crystal & symmetry & method & result & measured \\
\hline
CsCl-type HfOs & - & DFT-r2SCAN & volume 17.1 Å³/atom & volume 16.99 Å³/atom (diffraction) \\
cubic Be2LiPt & #225 & isotropic Eliashberg theory in r2SCAN & superconducting temperature by isotropic Eliashberg theory in r2SCAN 3.6 K & - \\
tetragonal SiTa4Te4 & #124 & r2SCAN+rVV10 & volume 29.6 Å³/atom & SiTa4Te4 (Pbam): volume 25.67 Å³/atom (diffraction) \\
BiFeO3 & Pnma & r2SCAN+U & shear modulus 48.6 GPa; Young's modulus 131 GPa & - \\
trigonal AsHPdU & #156 & DFT-r2SCAN & density 10.91 g/cm³; cohesive energy 4.43 eV/atom; states at Fermi level 0.653 per eV per atom & - \\
monoclinic AuBi2GdO6 & #10 & DFT-r2SCAN & density 9.57 g/cm³; energy above competing phases -14 meV/atom; cohesive energy 4.58 eV/atom & - \\
orthorhombic CaSiSr & #62 & r2SCAN+rVV10 & energy above competing phases -19 meV/atom & - \\
orthorhombic CaSTe4 & #63 & DFT-PBEsol & lowest optical phonon at the zone centre (negative if imaginary) -45.13 cm⁻¹ & - \\